First-principles data

- rock-salt NSc, point defect Rh(Sc), 1 in every 27 substituted: rev-vdW-DF2 calculated widest band gap in the vicinity of the Fermi level 0.348 eV, calculated E_LUMO − E_HOMO 0.348 eV [measured: undoped NSc (Fm-3m): band gap 0.9 eV]
- Ge5Si [P2/m]: HLE16 calculated widest band gap in the vicinity of the Fermi level 0.489 eV, calculated E_LUMO − E_HOMO 0.489 eV
- Cd₃Mg₂Te₆Zn [Cm]: HSE06 hybrid DFT calculated widest band gap in the vicinity of the Fermi level 2.047 eV, calculated E_LUMO − E_HOMO 2.047 eV
- Ruddlesden-Popper Ba₂O₄Sn: DD-PBE0 calculated widest band gap in the vicinity of the Fermi level 5.110 eV, calculated E_LUMO − E_HOMO 5.110 eV
- As₄Ga₃In₄P₃ [Cm], point defect Sn(In) (next to 3 As and 1 P), 1 in every 12 substituted: HSE06 hybrid DFT calculated widest band gap in the vicinity of the Fermi level 0.539 eV, calculated E_LUMO − E_HOMO 0.000 eV
- Ag₃BrSe₃Te [R3m], point defect P(Se), 1 in every 12 substituted: DFT (PBEsol) (remark: doubtful: the cell isn't fully relaxed) calculated widest band gap in the vicinity of the Fermi level 0.475 eV, calculated E_LUMO − E_HOMO 0.000 eV
- Hg₃Se₄Te₂Zn₃ [Cm], neutral point defect V(Te) (next to 2 Hg and 2 Zn), supercell of 36 atoms: MGGAC calculated widest band gap in the vicinity of the Fermi level 1.669 eV, calculated E_LUMO − E_HOMO 1.669 eV
- Bi₂CaO₆Sn [R3], neutral point defect Heᵢ, supercell of 40 atoms: HSE06 hybrid DFT calculated widest band gap in the vicinity of the Fermi level 4.319 eV, calculated E_LUMO − E_HOMO 4.319 eV
- Ba2InSbSe5 [P21], Al substituting for In, 25% Al: r2SCAN meta-GGA calculated widest band gap in the vicinity of the Fermi level 1.098 eV, calculated E_LUMO − E_HOMO 1.098 eV [measured: undoped Ba2InSbSe5 (Cmc21): band gap 1.92 eV (powder)]
- H₆KRhSr [F-43m], neutral point defect Hᵢ, supercell of 36 atoms: DFT (PBEsol) calculated widest band gap in the vicinity of the Fermi level 1.395 eV, calculated E_LUMO − E_HOMO 0.000 eV
- As₅B₂Ga₂In [Cm], neutral point defect V(As) (site 1 of 5), supercell of 30 atoms: HISS calculated widest band gap in the vicinity of the Fermi level 0.520 eV, calculated E_LUMO − E_HOMO 0.520 eV, net magnetic moment of the simulation cell (spin only) 1 μ_B, maximum site-projected spin moment 0.445 μ_B
- BaTiO3 [C2221], P substituting for O (site 3 of 5), 1 in 18: optPBE-vdW calculated widest band gap in the vicinity of the Fermi level 0.378 eV, calculated E_LUMO − E_HOMO 0.000 eV [measured: undoped BaTiO3 (tetragonal, P4mm): band gap 3.3 eV]
- ordered Rb₀.₅Na₀.₅MgP [P4mm], point defect Ba(Rb), 1 in every 8 substituted: r²SCAN+D3(BJ)-ATM calculated widest band gap in the vicinity of the Fermi level 1.732 eV, calculated E_LUMO − E_HOMO 0.000 eV
- orthorhombic CaZrO3 [Pnma], Ti substituting for Ca, 1 in 8: r²SCAN0 calculated widest band gap in the vicinity of the Fermi level 3.348 eV, calculated E_LUMO − E_HOMO 3.108 eV, net magnetic moment of the simulation cell (spin only) 2 μ_B, maximum site-projected spin moment 1.491 μ_B
- wurtzite SZn, point defect W(Zn), 1 in every 18 substituted: r²SCAN+D3(BJ)-ATM calculated widest band gap in the vicinity of the Fermi level 2.172 eV, calculated E_LUMO − E_HOMO 0.570 eV [measured: undoped SZn (2H, P63mc): band gap 3.91 eV (2 K, gap at Gamma)]
- ordered In₀.₁₂₅Ga₀.₆₂₅Al₀.₂₅P [Pm], neutral point defect Al(Ga) (site 1 of 5), supercell of 32 atoms: M06-SX calculated widest band gap in the vicinity of the Fermi level 2.178 eV, calculated E_LUMO − E_HOMO 2.178 eV
- ordered Cd₀.₆Zn₀.₄S₀.₂Se₀.₈ [Cm], neutral point defect Seᵢ, supercell of 30 atoms: r²SCAN+D3(BJ)-ATM calculated widest band gap in the vicinity of the Fermi level 1.045 eV, calculated E_LUMO − E_HOMO 1.045 eV
- CsGdMnSe₃ [Cmcm], neutral point defect V(Se) (next to 1 Mn), supercell of 36 atoms: B3PW91 (remark: not the ground state) calculated widest band gap in the vicinity of the Fermi level 0.910 eV, net magnetic moment of the simulation cell (spin only) 70 μ_B, maximum site-projected spin moment 6.877 μ_B
- Ag₂SiTe₃ [Cc], point defect Se(Te) (site 1 of 3), 1 in every 18 substituted: PBE0 calculated widest band gap in the vicinity of the Fermi level 1.781 eV, calculated E_LUMO − E_HOMO 1.781 eV
- GeS2 [Fdd2], Fe substituting for Ge (site 1 of 2), 1 in 12: ωB97X calculated widest band gap in the vicinity of the Fermi level 6.530 eV, calculated E_LUMO − E_HOMO 6.530 eV, net magnetic moment of the simulation cell (spin only) 4 μ_B, maximum site-projected spin moment 3.797 μ_B [measured: undoped GeS2 (amorphous): optical gap 3.07 eV]
- orthorhombic CuGeO₃ [Pmma], point defect Al(Cu), 1 in every 8 substituted: r²SCAN+D3(BJ)-ATM (remark: not the ground state) calculated widest band gap in the vicinity of the Fermi level 0.895 eV, calculated E_LUMO − E_HOMO 0.000 eV [measured: undoped CuGeO3 (orthorhombic chain germanate, Pmma): band gap 3.5 eV (optical absorption)]
- Ag₂S₃Si [P2₁/c], point defect Pt(Ag) (4-fold site), 1 in every 8 substituted: HSE06 hybrid DFT (remark: doubtful: a hybrid seldom loses a moment, so this one has probably kept a false state from its start) calculated widest band gap in the vicinity of the Fermi level 1.666 eV, calculated E_LUMO − E_HOMO 0.000 eV, net magnetic moment of the simulation cell (spin only) 0.000 μ_B, maximum site-projected spin moment 0.000 μ_B